Computed values

In2PAs [I-42d] was studied in DFT-r2SCAN, where its cell volume per atom equals 27.1 Å3/atom. Sc2MnRh9 [P4/mmm] was studied in DFT-r2SCAN, where its mean Bader atomic volume of scandium equals 9.2 Å^3, its mean Bader atomic volume of manganese equals 9.8 Å^3 and its mean Bader atomic volume of rhodium equals 16.1 Å^3. HfTiS6 [Pm] was studied in r2SCAN and r2SCAN+rVV10 (remark: signs depend on the cell's orientation), where its lattice contribution to the linear electro-optic coefficient r33 equals 0.68 pm/V, its lattice contribution to the linear electro-optic coefficient r42 equals -1.91 pm/V, its lattice contribution to the linear electro-optic coefficient r51 equals -0.14 pm/V, its lattice contribution to the linear electro-optic coefficient r13 equals -0.17 pm/V, its lattice contribution to the linear electro-optic coefficient r23 equals 0.20 pm/V and its lattice contribution to the linear electro-optic coefficient r62 equals -0.30 pm/V. Within r2SCAN+rVV10, La5GeBi4 [I4/m] (remark: metallic, and in good metals electrons carry most of the heat) is found to have a bulk-to-shear modulus ratio of 2.21, a longitudinal speed of sound of 3.37 km s⁻¹, a S-wave velocity VS of 1.79 km s⁻¹, an average sound velocity of 2.00 km s⁻¹, a ΘD of 182 K and a minimum lattice contribution to the thermal conductivity of 0.36 W m⁻¹ K⁻¹. Within DFT-r2SCAN, RuIr3Cu2B3 [Amm2] is found to have a modulus of elasticity in shear of 115 GPa, an E of 301 GPa, a Poisson ratio of 0.31, a theoretical density of 13.9 g/cm³, a bulk modulus B of 258 GPa and a universal anisotropic index of 0.30. Within r2SCAN+D3(BJ)-ATM, MgScGa2 [P4/mmm] is found to have a N(E) within ~0.2 eV of EF of 0.271 states/eV per atom. Conduction-band electrons in Zn2HfO4 [C2/m] was studied in r2SCAN with spin–orbit coupling, where its max. power factor/τ (T = 300 K) equals 2.5 ×10¹⁰ W/(m K² s), its max. power factor/τ (T = 600 K) equals 6.9 ×10¹⁰ W/(m K² s) and its max. power factor/τ (T = 900 K) equals 12 ×10¹⁰ W/(m K² s). Within r2SCAN+rVV10, AgTe2Se [I4mm] is found to have a nearest-neighbour bond length d(Ag–Se) of 2.86 Å and a NN Te–Te separation of 2.89 Å. Within vdW-DF-cx, rhombohedral Sb2Te3 (remark: without LO-TO splitting) is found to have a highest Γ-point phonon frequency of 165 cm^-1. Experimentally, Sb2Te3 (R-3m) has a highest zone-centre phonon of 165 cm⁻¹ (rhombohedral, Raman spectroscopy). Within r2SCAN shifted to the HSE06 gap, 3C-SiC [F-43m] is found to have a direct absorption coefficient at 589 nm of 0.00 per μm and an ideal PCE at 0.5 μm absorber thickness (direct transitions only) of 0.0 %. Within DFT-r2SCAN, La2Ni3RhGe4 [P-4m2] is found to have a rhodium 4d occupation number per atom of 8.3, an EF-referenced center of mass of the occupied Rh 4d partial DOS of -2.84 eV, a germanium 4s occupation number per atom of 1.4, an EF-referenced center of mass of the occupied Ge 4s partial DOS of -8.94 eV, a germanium 4p occupation number per atom of 2.9 and an EF-referenced center of mass of the occupied Ge 4p partial DOS of -3.27 eV. Within DFT-r2SCAN, C on the Si site neighboring a vacancy on the Ge sublattice in zinc blende SiGe [F-43m] (an ordered alloy) (remark: C_Si–v_Ge(0) can rearrange into a lower defect; C_Si(0) can rearrange into a lower defect; v_Ge(0) can rearrange into a lower defect) is found to have a binding energy for (C_Si–V_Ge)[0] from C_Si[0] + V_Ge[0] (isolated defects minus complex) of 0.34 eV. Y4CON2 [I4/mmm] was studied in DFT-r2SCAN, where its main component Vzz of the EFG tensor at N equals 0.18 ×10²¹ V/m², its EFG asymmetry (N) equals 0.00, its abs(CQ) for N equals 0.091 MHz and its highest nuclear quadrupole resonance frequency of nitrogen equals 0.068 MHz. Na4GaBr5 [C2/m] was studied in r2SCAN+rVV10 shifted to the HSE06 gap, where its direct-transition absorption onset at α = 1 × 10⁴ cm⁻¹ equals 4.46 eV, its calculated absorption edge offset above Eg equals 0.21 eV, its direct-transition absorption onset at α = 10 × 10⁴ cm⁻¹ equals 4.54 eV, its direct absorption coefficient at 589 nm equals 0.00 per μm and its ideal PCE at 0.5 μm absorber thickness (direct transitions only) equals 0.0 %. Within DFT-r2SCAN, LaAu2InGe [P4/nmm] is found to have a main component Vzz of the EFG tensor at La of 5.19 ×10²¹ V/m², an EFG asymmetry (La) of 0.00, an abs(CQ) for La of 25.9 MHz, a highest nuclear quadrupole resonance frequency of lanthanum of 5.54 MHz, a main component Vzz of the EFG tensor at In of -5.63 ×10²¹ V/m² and an EFG asymmetry (In) of 0.00. Within DFT-r2SCAN, FeCo6Al5 [Cmmm] is found to have a total magnetic moment per atom of 0.00 Bohr magnetons per atom. Within DFT-r2SCAN, Ag4CdGe2S7 [Cc] (remark: signs depend on the cell's orientation) is found to have a SHG tensor component d11 of 33.4 pm/V, a SHG tensor component d31 of 20.9 pm/V, a SHG tensor component d33 of -19.1 pm/V, a SHG tensor component d12 of -14.1 pm/V, a SHG tensor component d13 of 7.14 pm/V and a SHG tensor component d32 of -5.94 pm/V. Within r2SCAN with HSE06 band edges, interstitial Ge in GeS2 [I-42d] (in the growth that favours it most) is found to have a defect formation energy ΔHD,q (q = -2, EF = EV) of 7.42 eV. Within DFT-r2SCAN, CrAlSi [Fdd2] is found to have an optical absorption per unit volume of a small spherical particle in water between 400 and 700 nm of 9.3 μm²/μm³ and an optical absorption per unit volume of a small spherical particle in water between 700 and 1350 nm of 4.1 μm²/μm³. Within r2SCAN+rVV10, Tl2HfCl6 [Fm-3m] is found to have a mean Bader atomic volume of thallium of 30.4 Å^3, a mean Bader atomic volume of hafnium of 11.2 Å^3 and a mean Bader atomic volume of chlorine of 28.4 Å^3. W3Pt [Pm-3n] (+1% biaxial strain in the (001) plane) was studied in EAM (force field), where its cell volume per atom equals 16.8 Å3/atom. Within r2SCAN+rVV10, a film of hexagonal Ru (10-10) on tetragonal ZnCN2 (100) (remark: this method failed a lab check: work of separation) is found to have a work of separation of 1.26 J/m2. Within DFT-r2SCAN, a (131)-oriented surface of Bi2WO6 [Pca21] is found to have a specific surface energy of 0.61 J/m2. La5Ge3 [P63/mcm] was studied in DFT-r2SCAN, where its maximum local magnetic moment equals 0.25 μ_B, its magnetisation μ0M equals 0.12 T, its Fermi-level spin polarization magnitude equals 39 % and its energy of the lowest non-ferromagnetic order relative to the ferromagnetic state equals 9 meV per magnetic atom.